First-principles data

CdSnAsBi in I212121 | DFT-HSE06 | energy of formation -0.05 eV per atom
CoZr₂ in I4/mcm | DFT-r2SCAN | energy of formation -0.17 eV per atom [observed: formation enthalpy -79.3 kJ/mol (by direct synthesis calorimetry)]
HgNdCsPo₃ in Cmcm | r²SCAN+rVV10 | energy of formation -1.00 eV per atom
Ba₂PF in Pca2₁ | DFT-r2SCAN | energy of formation -2.30 eV per atom
Ta5WRu6 in Immm | rev-vdW-DF2 (remark: doubtful: it includes the strain energy of another functional's geometry) | energy of formation -0.34 eV per atom
Ta4CuB in P4/mcc | DFT-r2SCAN | energy of formation -0.30 eV per atom
ZrHf₂S₃Se₃ in R3 | PET-OMat-S+D3(BJ) (machine-learned potential) | energy of formation -1.52 eV per atom
Cu₇TlS₄ in P4/n | DFT-r2SCAN | energy of formation -0.23 eV per atom
Hg₂Cd₅STe₆ in Cm | DFT-r2SCAN | energy of formation -0.47 eV per atom
Nb₂SiO₅ in P1̄ | r²SCAN+rVV10 | energy of formation -2.78 eV per atom
Hf₄S in Pm3̄m | SCAN+rVV10 | energy of formation -0.45 eV per atom
PtRhTaTi in I4̄m2 | DFT-r2SCAN | energy of formation -0.67 eV per atom